r2SCAN+U+rVV10 run on Mn4AsCl5 [P-1] finished: magnetization M = 0.0 μ_B/atom
r2SCAN run on RuTcScSb [F4̄3m] finished: density = 9.31 g/cm³, ΔE vs. competing phases = 190 meV atom⁻¹, cohesive energy of the solid = 5.19 eV per atom, density of states at the Fermi energy = 0.79 per eV per atom
AM05 run on Ge₅SiN₈ [Pm], -0.5% uniaxial strain parallel to [010] finished: calculated band-gap energy = 2.6 eV
r2SCAN run on Sn₃Sr₂Ba₂Si [Imm2] finished: r2SCAN logarithmically averaged phonon energy ħω_log = 10.9 meV, λ⟨ω²⟩ (r2SCAN) = 36 meV²
HSE06@PBE run on B8 BaO, -0.8% uniaxial strain parallel to [11̄00] finished: calculated band-gap energy = 4.0 eV; vs experimental value: unstrained BaO (Fm-3m): band gap = 4.2 eV (single crystal)
r2SCAN run on CsNbB2O6 [Pmn21] finished: high-frequency dielectric constant ε∞ = 3.23, lowest optical phonon frequency at Γ = 22 cm⁻¹, top of the phonon spectrum at Γ with the LO–TO correction applied = 1523 cm⁻¹, average frequency ω_avg of the polar lattice vibrations = 110 cm⁻¹, ε_ionic = 6.4
r2SCAN run on rhombohedral LaAlO3 [R-3c], at 9 GPa finished: cell volume per atom = 10 Å³ per atom; vs experimental value: LaAlO3 (R-3c) at ambient pressure: volume = 11.05 Å³/atom (diffraction)
r2SCAN run on Al₃Be₅B₄ [I4̄2m] finished: density = 2.43 g/cm³, ΔE vs. competing phases = 21 meV atom⁻¹, cohesive energy of the solid = 4.60 eV per atom, density of states at the Fermi energy = 0.12 per eV per atom
PBEsol run on AlLi₂Sb [F4̄3m], wavelength: 250, thickness: 10 finished: C* (CIE L*C*h) = 13, solar absorptance of a flat surface = 31 %, visible light transmittance of a film 10 nm thick = 23 %, width of the photon-energy range with indefinite permittivity = 0.00 eV, polarised reflectance contrast ΔR at 250 nm = 0 points
r2SCAN run on Li2Pd3Cu2 [P-3m1] finished: ΔEf = -0.2 eV per atom
r2SCAN run on LiAu4 [I4/m] finished: magnetization M = 0.0 μ_B/atom
r2SCAN run on AuBaBO₃ [C2/c] finished: density = 6.59 g/cm³, cohesive energy of the solid = 5.57 eV per atom
r2SCAN run on AlMn₂ThGe [I4mm] finished: density = 7.60 g/cm³, ΔE vs. competing phases = 52 meV atom⁻¹, cohesive energy of the solid = 4.42 eV per atom, density of states at the Fermi energy = 0.58 per eV per atom
HSE06 run on RbTlSe2 [I-4m2] finished: calculated band-gap energy = 1.1 eV
r2SCAN run on Ge₃Si₇O₂₀ [I4̄] finished: magnetization M = 0.0 μ_B/atom
r2SCAN+rVV10 run on SnTlF₃ [R3m] finished: density = 6.38 g/cm³, ΔE vs. competing phases = 67 meV atom⁻¹, cohesive energy of the solid = 3.89 eV per atom
PBEsol run on L12 CuPt₃ [Pm3̄m] finished: density = 18.99 g/cm³, mean NN distance = 2.717 Å, length of lattice vector a = 3.842 Å, average nearest-neighbor distance at the 12-coordinate Pt site = 2.717 Å
VASP (PBE+U) run on carbon in Al₄Ga₃₂N₃₆ finished: energy of the defect level above the VB edge = 0.9118 eV, hole capture barrier = 0.219 eV, base-10 logarithm of the hole capture coefficient = -6.60 cm³/s, temperature position of the DLTS peak = 408 K
AM05 run on Al [Fm3̄m] finished: cell volume per atom = 16 Å³ per atom; vs experimental value: volume = 16.60 Å³/atom (diffraction)
r2SCAN+rVV10 run on Al₂HgTe₄ [C2/m] finished: exfoliation energy per unit area = 20.2 meV/Å²
r2SCAN run on Mn3S4 [Cmmm] finished: cell volume per atom = 18 Å³ per atom
r2SCAN run on TiNi6Si [P4/mmm] finished: calculated band-gap energy = 0.0 eV
r2SCAN+rVV10 run on LaYS2I2 [P2/c] finished: magnetization M = 0.0 μ_B/atom
PBE run on zinc-blende GaAs [F4̄3m] finished: hole effective mass mh* harmonically averaged over directions = 0.068 m_0; vs experimental value: hole mass = 0.51 m_e (density-of-states)